Calculated properties

Crystal & Symmetry & Case & Theory & Remark & Theoretical band gap [eV] & experimental value \\
\hline
PbS & Amm2 & +1% biaxial strain in the (001) plane & LDA & - & 0.2 & unstrained PbS (NaCl type, Fm-3m): band gap 0.42 eV \\
PtAsP & P2_1/c & - & r²SCAN & - & 0.0 & - \\
Cd3MnCl8 & R-3m & - & HSE06 & - & 4.3 & - \\
CuC2N3 & Cmcm & -1% axial strain in the [001] direction & PBEsol+D3(BJ) & - & 2.6 & - \\
La2Ni4As3P & P-4m2 & - & HSE06 & - & 0.0 & - \\
CsLi3MgTe3 & Cmme & - & G0W0 with spin-orbit coupling & - & 3.6 & - \\
foordite (SnNb2O6) & - & - & PBE & - & 1.9 & band gap 2.4 eV \\
K3TlLa2O6 & C2/m & - & HSE06 & - & 3.2 & - \\
Bi12GeO20 & I23 & - & HSE06 & - & 3.6 & band gap 3.25 eV (photoconductivity) \\
CsLuGeSe3 & P2_1/m & - & HSE06 & - & 1.5 & - \\
Li6UO6 & R-3m & (0001) plane strained biaxially by +3%, remaining dimensions unchanged & PBEsol+U+SOC & - & 2.8 & - \\
AgCuIrO4 & Imma & - & HSE06 & - & 0.2 & - \\
Cs2NbI2Cl4 & I4/mmm & - & r2SCAN+rVV10 & - & 0.1 & - \\
TbPdAs & Pnma & - & r²SCAN & 4f levels left out & 0.0 & - \\
Sr2Pd2Ag & C2/c & - & HSE06 & - & 0.0 & - \\
Sc3Ga5O12 & Ia-3d & start: HSE06 & G₀W₀@HSE06 with spin-orbit coupling & - & 6.5 & - \\